Computed values

Calculations on bismuthinite (Bi2S3) (Pnma) with r2SCAN+rVV10 yield a ρ_calc of 6.81 g/cc, an energy relative to competing phases of -90 meV per atom and a cohesive energy per atom of 3.32 eV atom⁻¹. Measurements on it find a density of 6.78 g/cm³ (bismuthinite, natural mineral) and a cohesive energy of 1393.7 kJ/mol (298 K, standard enthalpy of atomisation).
With r²SCAN, we obtain for Lu6WO12 (R-3) a volume of 12.8 Å³ per atom.
Calculations on CaBe2P2 (P-3m1, trigonal) with r²SCAN yield a ρ_calc of 2.49 g/cc and a cohesive energy per atom of 4.15 eV atom⁻¹.
With HSE06, we obtain for SrBiO2Br (Cmcm, orthorhombic) (remark: without LO-TO splitting) an ω_max(Γ) of 570 cm^-1.
With r²SCAN, we obtain for ThP7 (P212121) a ρ_calc of 4.90 g/cc, a cohesive energy per atom of 4.16 eV atom⁻¹ and a total density of states (TDOS) at E_F of 0.11 per eV per atom.
With r²SCAN, we obtain for a (11-20)-oriented AlBiO3 surface (R-3, rhombohedral) (10.1 Å film) a surface electron affinity χ of 2.99 eV.
With r²SCAN, we obtain for Y2Co3Ni (R-3m, rhombohedral) a magnetic polarization (J = μ_0M) from r2SCAN of 0.39 T.
With r²SCAN, we obtain for BaNi2Al9 (P6/mmm, hexagonal) a bulk elastic modulus of 86 GPa.
Calculations on HfZrNbN3 (P3m1, trigonal) with PET-OMat-S (machine-learned potential) yield a volume of 11.6 Å³ per atom.
With r²SCAN, we obtain for YTe7 (Pm-3m, cubic) a wavenumber of the lowest optical phonon at the Γ point of 29 cm^-1 and an ω_max(Γ) without LO-TO splitting of 146 cm^-1.
Calculations on fluorite-type CuAl2 (Fm-3m) with GGA-PBEsol yield a volume of 15.6 Å³ per atom. Experiment gives CuAl2 (I4/mcm) a volume of 14.96 Å³/atom (diffraction).
With GGA-PBEsol, we obtain for In4P3As (P-43m, cubic) a modulus of rigidity (Hill average) of 30.75 GPa, a VRH Young's modulus of 79.47 GPa, a C11 of 90.39 GPa, a C12 of 50.41 GPa and a C44 of 41.03 GPa.
With r²SCAN, we obtain for Al4As2O9 (Pbam, orthorhombic) a computed smallest direct band-gap energy E_g,dir of 4.46 eV.
With GGA-PBE, we obtain for CdO (cadmium oxide) (Fm-3m, cubic) (at 4 GPa) (remark: doubtful) a density of states N(E) averaged over approximately E_F ± 0.2 eV of 0.041 states/eV per atom.
Calculations on RbCo4O8 (P-1) with r²SCAN yield a volume of 11.2 Å³ per atom.
With GGA-PBEsol, we obtain for KScTi2O6 (Amm2, orthorhombic) a m_e* of 2.07 m_0.
Calculations on Ta2ICl (P-6, hexagonal) with r2SCAN+rVV10 yield a magnetic moment per atom of 0.00 μB/atom.
Calculations on ScPd2Ga (Fm-3m) with vdW-DF2 yield a volume of 17.9 Å³ per atom. Measurements on it find a volume of 15.97 Å³/atom (diffraction).
With GGA-PBEsol, we obtain for NbTaSi2 (Cmmm, orthorhombic) (remark: doubtful: it includes the strain energy of another functional's geometry) a formation energy per atom of -0.35 eV atom⁻¹.
With SCAN, we obtain for Li3Au (Fm-3m, cubic) a formation energy per atom of -0.51 eV atom⁻¹.
With r²SCAN, we obtain for LiYPb2 (P4/nmm, tetragonal) a ρ_calc of 8.39 g/cc, an energy relative to competing phases of 85 meV per atom, a cohesive energy per atom of 3.27 eV atom⁻¹ and a total density of states (TDOS) at E_F of 0.58 per eV per atom.
Calculations on CoCuGa2 (Pmn21, orthorhombic) with GGA-PBEsol (remark: doubtful: it includes the strain energy of another functional's geometry) yield a formation energy per atom of -0.15 eV atom⁻¹.
Calculations on CaInNH2 (P-6m2, hexagonal) with vdW-DF-cx yield a computed lowest direct band-gap energy E_dir of 0.741 eV.
With SevenNet-l3i5+D3(BJ) (machine-learned potential), we obtain for a 2D form of WS2 (tungsten disulfide) (P63/mmc, hexagonal) (2 layers) a cleaving energy of 0.56 J m⁻².